First-principles data

- MoZn2 [Fd-3m], element: Zn: PBEsol, harmonic ratio of the lowest phonon gap's upper edge to its lower (1 if there is no gap) by PBEsol 1, zero-point energy by PBEsol 33.8 meV per atom, vibrational entropy at 298 K by PBEsol 92.7 J/(mol K), mean frequency of Zn's vibrations by PBEsol 196 cm⁻¹, mean force constant of Zn by PBEsol 169 N/m, root-mean-square displacement of Zn along one axis at 0 K by PBEsol 0.0393 Å
- ordered In$_{0.5}$Al$_{0.5}$P [#156]: PBEsol entropy at 298.15 K 54.02 J/(mol K)
- KIrTe$_{2}$ [#166], element: Te: r²SCAN+rVV10, harmonic, at constant volume harmonic heat capacity at 298 K by r2SCAN 96.4 J/(mol K)
- Tl$_{2}$ZnSnSe$_{4}$ [#121]: PBEsol, harmonic, at constant volume harmonic heat capacity at 298 K by PBEsol 193.6 J/(mol K)
- rocksalt titanium monocarbide (TiC) [#225], under 3 GPa: PET-OMAD-S (machine-learned potential) mean linear thermal expansion coefficient at 300 K 3.221 10⁻⁶/K, mean Grüneisen parameter at 300 K 0.960, heat capacity at constant pressure at 300 K 34.66 J/(mol K), entropy at 298.15 K 25.84 J/(mol K) [observed: TiC (Fm-3m) at ambient pressure: heat capacity 34.3 J/(mol K) (298 K), standard entropy 24.2 J/(mol K) (298 K); TiC (NaCl type, Fm-3m) at ambient pressure: linear thermal expansion coefficient 7.7 10⁻⁶/K (298 to 1273 K)]
- ordered Cs$_{0.8}$K$_{0.2}$Br [#166]: r²SCAN+rVV10, harmonic, at constant volume harmonic heat capacity at 298 K by r2SCAN 49.4 J/(mol K)
- Ti2CuH3 [P4/nmm], element: H: PET-MAD, harmonic (on a structure that the potential relaxed and DFT didn't) ratio of the lowest phonon gap's upper edge to its lower (1 if there is no gap) by a learned potential 3.57, zero-point energy by a learned potential 129.1 meV per atom, vibrational entropy at 298 K by a learned potential 94.2 J/(mol K), harmonic heat capacity at 298 K by a learned potential 77.4 J/(mol K), mean frequency of H's vibrations by a learned potential 1194 cm⁻¹
- cubic strontium molybdate(IV) [#221], j: 0.25, double counting: following, kelvin: 600: PBEsol+DMFT at 600 K with J = 0.25 eV, paramagnetic paramagnet's gap by DMFT 0.0 eV, mass enhancement by DMFT 1.3, electronic heat capacity coefficient γ by DMFT, per formula unit 6.7 mJ/(mol K²), paramagnet's largest lasting local moment along one axis by DMFT 0.3 μB, largest instantaneous local moment along one axis by DMFT 1.63 μB [observed: SrMoO3 (Imma): Sommerfeld coefficient 7.9 mJ/(mol K²) (roughly, from the heat capacity, on single crystals)]
- Al$_{3}$BN$_{4}$ [#215]: PBE mean linear thermal expansion coefficient at 300 K 3.757 10⁻⁶/K, mean Grüneisen parameter at 300 K 0.979, heat capacity at constant pressure at 300 K 116.48 J/(mol K), entropy at 298.15 K 72.848 J/(mol K)
- ordered Cd$_{0.5}$Zn$_{0.5}$S [#115]: PBEsol lowest optical phonon at the zone centre (negative if imaginary) 47.71 cm⁻¹, mean linear thermal expansion coefficient at 300 K 5.432 10⁻⁶/K, mean Grüneisen parameter at 300 K 0.649, heat capacity at constant pressure at 300 K 45.86 J/(mol K), entropy at 298.15 K 65.94 J/(mol K)
- Ga$_{2}$BAs$_{2}$O$_{8}$(AsO$_{4}$) [#82]: a learned potential, harmonic, on a structure that the potential relaxed and DFT didn't ratio of the lowest phonon gap's upper edge to its lower (1 if there is no gap) by a learned potential 1.26, zero-point energy by a learned potential 89.1 meV per atom, vibrational entropy at 298 K by a learned potential 308 J/(mol K)
- Mg2Co5SiB2 [P4/mbm]: r²SCAN, quasi-harmonic to first order, at constant pressure, with the electrons' part, if any heat capacity at constant pressure at 300 K by r2SCAN 207 J/(mol K)
- SrBrCl [P-62m]: PET-OMAD, quasi-harmonic to first order, at constant pressure (on a structure that the potential relaxed and DFT didn't) heat capacity at constant pressure at 300 K by a learned potential 76.5 J/(mol K)
- fluorite-type lead(II) fluoride (PbF2): PET-OMAD-S (machine-learned potential) mean linear thermal expansion coefficient at 300 K 34.60 10⁻⁶/K, mean Grüneisen parameter at 300 K 3.127, heat capacity at constant pressure at 300 K 78.09 J/(mol K), entropy at 298.15 K 114.48 J/(mol K) [observed: linear thermal expansion coefficient 25.4 10⁻⁶/K (295 K, X-ray diffraction), Grüneisen parameter 2.08 (fluorite, thermal expansion data), heat capacity 74.27 J/(mol K) (beta, 298.15 K), standard entropy 27.35 cal/(mol K) (β, 298 K)]
- Ga$_{4}$SnTeSe$_{3}$ [#62]: a learned potential, harmonic, at constant volume, on a structure that the potential relaxed and DFT didn't harmonic heat capacity at 298 K by a learned potential 212.4 J/(mol K)
- CaB$_{2}$C$_{4}$ [#38]: r²SCAN, quasi-harmonic to first order, at constant pressure, with the electrons' part, if any heat capacity at constant pressure at 300 K by r2SCAN 81.2 J/(mol K)
- CoTi2S4 [Fd-3m]: PBEsol, quasi-harmonic to first order, at constant pressure, with the electrons' part, if any heat capacity at constant pressure at 300 K by PBEsol 159.6 J/(mol K)
- ErNiH$_{3}$ [#221]: r²SCAN, harmonic, at constant volume harmonic heat capacity at 298 K by r2SCAN 70.5 J/(mol K)
- VFe2In [Fm-3m]: PBEsol lowest optical phonon at the zone centre (negative if imaginary) 174.7 cm⁻¹, mean linear thermal expansion coefficient at 300 K 9.684 10⁻⁶/K, mean Grüneisen parameter at 300 K 2.079, heat capacity at constant pressure at 300 K 94.28 J/(mol K), entropy at 298.15 K 113.12 J/(mol K)
- Cs$_{2}$SeF$_{6}$ [#225], temperature: 300: self-consistent phonons (a learned potential corrected by PBEsol, on DFT's structure as the potential relaxed it when warm) vibrational entropy at 300 K by SCPH in a potential corrected to PBEsol 342.9 J/(mol K), temperature from which it is stable by SCPH in a potential corrected to PBEsol 0.0 K
- GdRuH$_{3}$ [#221], element: H: a learned potential, harmonic, at constant volume, on a structure that the potential relaxed and DFT didn't harmonic heat capacity at 298 K by a learned potential 73.0 J/(mol K)
- Ti3AlC [Pm-3m]: PBEsol lowest optical phonon at the zone centre (negative if imaginary) 226.4 cm⁻¹, mean linear thermal expansion coefficient at 300 K 6.141 10⁻⁶/K, mean Grüneisen parameter at 300 K 1.243, heat capacity at constant pressure at 300 K 103.90 J/(mol K), entropy at 298.15 K 107.90 J/(mol K)
- Rb2MnF6 [Fm-3m]: PBEsol, harmonic ratio of the lowest phonon gap's upper edge to its lower (1 if there is no gap) by PBEsol 1.65, zero-point energy by PBEsol 46.4 meV per atom, vibrational entropy at 298 K by PBEsol 286.2 J/(mol K), harmonic heat capacity at 298 K by PBEsol 190.8 J/(mol K), frequency of the octahedra's tilt by PBEsol (negative if imaginary) 61 cm⁻¹
- KTiSe$_{2}$ [#166], double counting: fixed, kelvin: 600: PBEsol+DMFT at 600 K with a fixed double counting magnetic ions' share of the states at the poorer edge of the gap by DMFT, taken as 0 if there is no gap or a wide band sets it 0.0 %, electronic heat capacity coefficient by DMFT 23.6 mJ/(mol K²)